Calculated properties

DFT (PBE) gives LiZrRuSb (space group F-43m) a volume of 17 Å³ per atom.
r2SCAN meta-GGA predicts that CeOF2 (space group P2_12_12_1) has a volume of 13 Å³ per atom.
HSE06 hybrid DFT predicts that RbGdO2 (space group R-3m) has a volume of 18 Å³ per atom. Measurements on it find a volume of 17.79 Å³/atom (diffraction).
DFT (PBE) gives LiMg2Pd (space group Fm-3m) a volume of 17 Å³ per atom.
optB88-vdW predicts that NaHgF2 (space group R-3m) has a volume of 17 Å³ per atom.
DFT (PBE) gives NbRuAl2 (space group I-4m2) a volume of 15 Å³ per atom.
r2SCAN+U+rVV10 predicts that RbVBr3 (space group P6_3/mmc) has a volume of 30 Å³ per atom. Experimentally, it has a volume of 29.85 Å³/atom (diffraction).
r2SCAN+rVV10 predicts that graphite (C) (space group P6_3/mmc) (+1.2% isotropic strain within the (0001) plane) has a volume of 9 Å³ per atom. In experiments on unstrained C (P63/mmc), the volume is 8.82 Å³/atom (diffraction).
DFT-LDA gives bcc Rb (-1.6% isotropic strain within the (001) plane) (remark: doubtful: the k-mesh, or the interpolation on it, may be too coarse) a volume of 79 Å³ per atom. Measurements on unstrained Rb (Im-3m) find a volume of 88.56 Å³/atom (90 K, diffraction).
MACE-MPA-0 (machine-learned potential) gives w-InN (at 15 gigapascals) a volume of 15 Å³ per atom. Measurements on InN (P63mc) at ambient pressure find a volume of 15.39 Å³/atom (diffraction).
r2SCAN meta-GGA predicts that α-Ti (space group P6_3/mmc) (at 6 gigapascals) has a volume of 17 Å³ per atom. In experiments on Ti (P63/mmc) at ambient pressure, the volume is 17.66 Å³/atom (diffraction).
r2SCAN meta-GGA gives zinc-blende HgSe (space group F-43m) (at 2 GPa) a volume of 29 Å³ per atom. In experiments on HgSe (F-43m) at ambient pressure, the volume is 27.98 Å³/atom (diffraction).
HSE06 hybrid DFT gives Li2WO4 (space group Fmm2) a volume of 11 Å³ per atom. Experiment gives Li2WO4 (C2/c) a volume of 10.36 Å³/atom (diffraction).
r2SCAN+rVV10 predicts that AcAlN2 (space group P2_1/c) has a volume of 16 Å³ per atom.
DFT (PBE) gives W3Mo (space group P4/mmm) a volume of 16 Å³ per atom.
DFT (PBEsol) predicts that Ca2ZnN2 (space group I4/mmm) has a volume of 16 Å³ per atom. When Ca2ZnN2 (I4/mmm) is measured, the volume is 16.26 Å³/atom (diffraction).
DFT (PBEsol) gives Ca2Pd2Mg (space group Immm) a volume of 22 Å³ per atom.
r2SCAN+rVV10 gives BaZn2As2 (space group P-3m1) a volume of 24 Å³ per atom. In experiments on BaZn2As2 (Pnma), the volume is 23.19 Å³/atom (diffraction).
r2SCAN meta-GGA predicts that BaAu2 (space group P6/mmm) has a volume of 28 Å³ per atom. In experiments on it, the volume is 27.44 Å³/atom (diffraction).
r2SCAN meta-GGA gives Tm2CuO4 (space group I4/mmm) a volume of 12 Å³ per atom.
r2SCAN meta-GGA predicts that BaGaSnH (space group P-3m1) has a volume of 24 Å³ per atom.
r2SCAN meta-GGA gives Ti3Cu (space group P4/mmm) a volume of 16 Å³ per atom. Measurements on it find a volume of 15.53 Å³/atom (diffraction).
DFT (PBE) gives Na3Au (space group P63/mcm) a volume of 32 Å³ per atom.
r2SCAN+rVV10 gives ThTeSe (space group R-3m) a volume of 35 Å³ per atom.